Calculated properties

Au₅Mn₂ (C2/m), spins ferromagnetic; SCAN+rVV10; average volume per atom: 16.2 Å3/atom; vs measured: Au5Mn2 (C2/m): volume 16.67 Å³/atom (diffraction)
NiPd₅Si₃ (I-4m2); SevenNet-l3i5 (machine-learned potential); average volume per atom: 15.3 Å3/atom
CaOY₂ (R-3m); PBEsol; average volume per atom: 23.9 Å3/atom
Al₂O₇Si₂ (C2/c); r2SCAN; average volume per atom: 10.5 Å3/atom